Simulation summary

Li₃SbTe₄ (No. 215) by MACE-MPA-0+D3(BJ) (machine-learned potential) -> volume 29.4 Å³/atom
lead lanthanum copper oxide PbLa₂CuO₆ (No. 14) by r2SCAN -> density 7.77 g/cm³, energy above competing phases 78 meV/atom, cohesive energy 5.45 eV/atom
Pb₄TeSe₃ (No. 221) by PBEsol -> shear modulus (Hill average) 28.60 GPa, Young's modulus (Hill average) 72.40 GPa, highest zone-centre vibration of the computed cell 106.0 cm⁻¹, energy of mixing from PbSe and PbTe in the Fm-3m structure 26.38 meV/atom, Poisson's ratio (Hill average) 0.266, longitudinal speed of sound in a polycrystal 3.276 km/s
tungsten molybdenum oxide WMoO₆ (No. 31), two-dimensional (2D) nanosheet, 2 layers by rev-vdW-DF2 -> cleavage energy 0.30 J/m2
rubidium lutetium bromide Rb₃LuBr₆ (No. 146) by r2SCAN0 -> volume 40.5 Å³/atom
calcium manganese oxide Ca₃MnO₄ (No. 12) by r2SCAN+U -> energy of formation -2.94 eV/atom
CuAlS₂ containing 10^17.2 P atoms/cm³, grown at 600 °C, anion richness 0.4 (0 = anion-poor, 1 = anion-rich) and copper share 0.8 by VASP (PBEsol with hybrid band edges) -> log10 of the compensating charge per cm³ 17.19, supersaturation 0.797 eV
cubic mercuric fluoride by PBEsol -> volume 14.2 Å³/atom; vs measured: volume = 14.17 Å³/atom (diffraction)
CaLu2CF4 (R-3m) by r2SCAN, for its lowest face -> surface energy 0.35 J/m²
intermetallic Sc₄Pt₃ (No. 123) by r2SCAN -> share of sunlight that a flat surface absorbs 39 %, plasmonic quality −ε1/ε2 at 633 nm 1.02, reflectance at 633 nm 67 %, transmittance of daylight through a film 10 nm thick 49 %
Ga₄Te₂SeS, two-dimensional (2D) nanosheet, -1% uniaxial strain along a shortest lattice vector by HSE06@PBE -> computed smallest direct gap 2.213 eV
intermetallic LiZrAu₂Sn₂ (No. 122) by r2SCAN -> energy of formation -0.53 eV/atom
samarium niobium oxide Sm₃NbO₇ (No. 38) by r2SCAN (remark: 4f moments left out) -> net moment 0.00 μB/atom
platinum(II) sulfide (PtS) (No. 131), -1.5% uniaxial strain along [001] by LDA -> mean electron mass 1.10 m_e
barium tantalum ruthenium oxide Ba₃TaRu₂O₉ (No. 123) by SevenNet-l3i5 (machine-learned potential) (remark: not the ground state) -> elastic constant C44 67.80 GPa
Mg₂HgSeTe₂ (No. 119) by PBEsol -> elastic constant C13 35.81 GPa, elastic constant C33 44.80 GPa, elastic constant C44 19.08 GPa, Poisson's ratio (Hill average) 0.354, longitudinal speed of sound in a polycrystal 3.369 km/s, transverse speed of sound in a polycrystal 1.601 km/s
Co2P (Fm-3m) by phonons alone in PBEsol, at 300 K -> mean free path of electrons at 300 K 17.5 nm
scandium tungsten nitride ScW₃N₆ (No. 193) by r2SCAN -> density 9.47 g/cm³, cohesive energy 6.36 eV/atom, states at Fermi level 0.46 per eV per atom
intermetallic MgPd₅ (No. 123) by r2SCAN -> volume 15.1 Å³/atom
rubidium silver telluride RbAgTe (No. 62) by r2SCAN+rVV10 -> volume 35.2 Å³/atom
zinc-blende boron phosphide (No. 216), +1% uniaxial strain along [111] by HSE06 -> computed smallest direct gap 4.191 eV; vs measured: BP (F-43m): smallest direct gap = 4.25 eV (film, photo- and electroreflectance)
NaHg₃O₃Cl (No. 148) by r2SCAN+rVV10 -> shear modulus 10 GPa, Young's modulus 28 GPa
zirconium molybdenum carbide ZrMoC₂ (No. 187) by r2SCAN -> phonon-limited resistivity at 300 K 31.4 μΩ cm
beryllium (Be) (No. 194), +1.2% uniaxial strain along [0001] by PBEsol -> resistivity from phonons at 300 K (along c) 4.651 μΩ cm, electrons' mean free path at 300 K 62.43 nm; vs measured: unstrained Be (P63/mmc): resistivity = 3.58 μΩ cm (single crystal, along c, at standard temperature)
Ti2PtAl (I4/mmm) by LDA -> density of states within about 0.2 eV of the Fermi level 1.193 states/eV per atom, mean Fermi velocity 3.338 10⁵ m/s
potassium barium chloride K₂BaCl₄ (No. 139) by r2SCAN+rVV10 -> volume 28.9 Å³/atom
KNpO3 (Pm-3m) by PBE -> density 6.79 g/cm³, energy above competing phases -5 meV/atom, cohesive energy 5.76 eV/atom, states at Fermi level 0.88 per eV per atom
wurtzite magnesium selenide, at 4.5 GPa by HSE06@PBE -> computed smallest direct gap 3.913 eV; vs measured: MgSe (zincblende, F-43m) at ambient pressure: band gap = 4.0 eV
silicon (Si) (No. 12), +0.8% biaxial strain in the (001) plane by modified Tersoff (force field) -> lowest optical phonon at the zone centre (negative if imaginary) 78.37 cm⁻¹
thallium iron oxide TlFe₃O₆ (No. 149) by r2SCAN+U -> energy of formation -1.25 eV/atom
Ba₂GeSb₄S₁₀ (No. 135) by r2SCAN+rVV10 -> static permittivity 20.2
AgCuSe (Pnma) by r2SCAN+rVV10 -> shear modulus 17 GPa, Young's modulus 46 GPa